DFT results

| formula | symmetry | case | method | remark | result | expt. |
|---|---|---|---|---|---|---|
| CeNi4Cd | F-43m | - | r2SCAN meta-GGA | - | D_calc 9.41 g cm⁻³; formation energy ΔEcp relative to the most competing phases -18 meV per atom; cohesive energy (E_coh) 4.25 eV atom⁻¹; DOS at the Fermi level 0.36 per eV per atom | - |
| CsInSe2 | Immm | - | r²SCANh | - | calculated E_gap 2.8 eV | CsInSe2 (phase not stated): band gap 2.81 eV |
| RhPS4 | C2/m | - | HSE06 hybrid DFT | - | calculated lowest direct bandgap 2.29 eV | - |
| Li3MoO4(OH) | Cc | - | r²SCAN+rVV10 | - | magnetic moment 0.0 μB per atom | - |
| Co2Cu | P-3m1 | double counting: fixed, kelvin: 600 | PBEsol+DMFT at 600 K with a fixed double counting | - | magnetic-ion PDOS normalized to the total DOS at the poorer DMFT gap edge (0 when the gap is absent or determined by a wide band) 0.0 % | - |
| ZnRhF5 | C2/c | - | PET-OMat, on slabs that it relaxed and DFT didn't | - | Wulff-averaged surface energy from slabs optimized solely with a machine-learned force field 0.50 J m-2; percentage of total facet area on the dominant form of the equilibrium habit, from slabs relaxed by a machine-learned force field (MLFF) alone 33 %; equilibrium morphology flatness (slabs optimized with a machine-learning force field alone) 1.06; Wulff shape elongation (slabs relaxed with an MLIP only) 1.13; sphericity Ψ of the Wulff construction from MLIP-relaxed slabs without DFT relaxation 0.92 | - |
| Cr3O4 | I41/amd | - | r²SCAN+U | - | largest altermagnetic splitting between spin-up and spin-down bands 0.14 eV; average altermagnetic spin splitting 0.030 eV | - |
| ThCoP | Pnma | - | r2SCAN meta-GGA | - | D_calc 9.79 g cm⁻³; formation energy ΔEcp relative to the most competing phases 210 meV per atom; cohesive energy (E_coh) 5.64 eV atom⁻¹; DOS at the Fermi level 0.54 per eV per atom | - |
| Ag2ICl | P3m1 | - | r²SCAN+rVV10 | - | effective hole mass mh* along the direction of largest mass 5.03 m_e; vertical energy spacing from the valence band edge to the next band below 0.00 eV; smallest vertical gap to the next band up among states near the conduction band edge 2.13 eV; smallest separation ΔE_min to the next band for near-edge hole states 0.00 eV; mean effective mass m* of the heavier charge carrier 1.11 m_e | - |
| Th3Pt3Sb4 | I-43d | - | r2SCAN meta-GGA | - | cell volume per atom 24 Å3/atom | - |
| KSnTaS5 | P1 | - | G0W0@r²SCAN | - | calculated Eg,dir − Eg (G0W0, no excitonic effects) 0.04 eV | - |
| Ca2ScInSe5 | P-3m1 | - | r2SCAN meta-GGA | - | E_form -1.7 eV atom⁻¹ | - |
| AgMnF3 | I4/mcm | - | r²SCAN+U | - | D_calc 5.43 g cm⁻³ | - |
| V2B2As | P-6m2 | - | DFT (PBE) | - | E_form -0.7 eV atom⁻¹ | - |
| rock-salt burnt lime | Fm-3m | uniaxial [001] strain of +3%, laterally clamped | HSE06@PBE | - | calculated E_gap 5.6 eV | unstrained CaO (rocksalt, Fm-3m): band gap 6.9 eV |
| diberyllium carbide | Fm-3m | under 20 GPa | DFT (PBEsol) | - | cell volume per atom 6 Å3/atom | Be2C (Fm-3m) at ambient pressure: volume 6.77 Å³/atom (diffraction) |
| Rb2CrCl4 | Cmce | bands: r2scan, kelvin: 600 | r²SCAN+DMFT on the frontier bands at 600 K | - | instantaneous on-site magnetic moment along a single axis from dynamical mean-field theory applied to the frontier bands 3.99 μ_B | - |
| Cs2InBrF4 | P4/mmm | - | HSE06 hybrid DFT | - | calculated E_gap 3.5 eV | - |
| W3MoSe6Te2 | Pmm2 | uniaxial strain ∥ [001]: -2% | DFT (PBEsol) | - | calculated Eg^dir 0.800 eV | - |
| K2HgCl2F2 | I4/mmm | - | HSE06 hybrid DFT | - | calculated E_gap 3.6 eV | - |
| Ba2CuBi | Fm-3m | - | HSE06 hybrid DFT | - | calculated lowest direct bandgap 0.94 eV; D_calc 6.20 g cm⁻³; formation energy ΔEcp relative to the most competing phases 111 meV per atom | - |
| MgMnVO4 | Imma | - | r2SCAN meta-GGA | - | site magnetic moment (max.) 3.88 μ_B | - |
| KNa2MgP | P4/nmm | - | r²SCAN+rVV10, for the best-conducting or the mean polarisation | - | ħω at interband Im ε = 1 (best-conducting or mean polarization) 2.27 eV; lowest plasmon energy for the most conductive or the average polarisation 1.94 eV | - |
| Cs2LaInF6 | Fm-3m | - | DFT (PBE) | - | D_calc 4.20 g cm⁻³; formation energy ΔEcp relative to the most competing phases 73 meV per atom; cohesive energy (E_coh) 4.53 eV atom⁻¹ | - |
| Ti4Cu2P3 | Amm2 | - | r2SCAN meta-GGA | - | D_calc 5.58 g cm⁻³; formation energy ΔEcp relative to the most competing phases 82 meV per atom; DOS at the Fermi level 0.61 per eV per atom | - |
| SnZrBi2Br2 | - | 2D slab | vdW-DF-cx | doubtful: it includes the strain energy of another functional's geometry | E_form -0.4 eV atom⁻¹ | - |
| La4PaCoRu | Cc | - | r2SCAN meta-GGA | - | D_calc 7.96 g cm⁻³; formation energy ΔEcp relative to the most competing phases -7 meV per atom; cohesive energy (E_coh) 4.97 eV atom⁻¹; DOS at the Fermi level 0.93 per eV per atom | - |
| Li4OsNbO7 | P1 | - | r2SCAN meta-GGA | - | D_calc 5.27 g cm⁻³; formation energy ΔEcp relative to the most competing phases 49 meV per atom; cohesive energy (E_coh) 5.29 eV atom⁻¹ | - |
| RbNaH2O2 | Pm | F_O defect (5-fold site), 25% F-doped, at a (001) biaxial strain of +1% (ordered structure's axes) | DFT (PBE) | doubtful: the moment doesn't fit the electron count, so bands are partly filled on this k-mesh | total magnetic moment per cell 0.761 μ_B; highest spin magnetic moment among all atomic sites 0.036 μ_B | - |
| KNa2Sb | Fm-3m | under 3 GPa | GW (G0W0@PBE) | - | calculated Eg^dir 2.261 eV | KNa2Sb (Fm-3m) at ambient pressure: band gap 1.0 eV |
| delafossite ScCuO2 | R-3m | - | DFT (PBEsol) | - | lowest Γ-point phonon frequency excluding acoustic modes (imaginary reported as negative) 134.7 cm^-1; κ_lat ⊥ c at 300 K 14.46 W m-1 K-1 | - |
| BaEuTe2 | R-3m | - | DFT (PBE) | - | magnetic moment 1.8 μB per atom | - |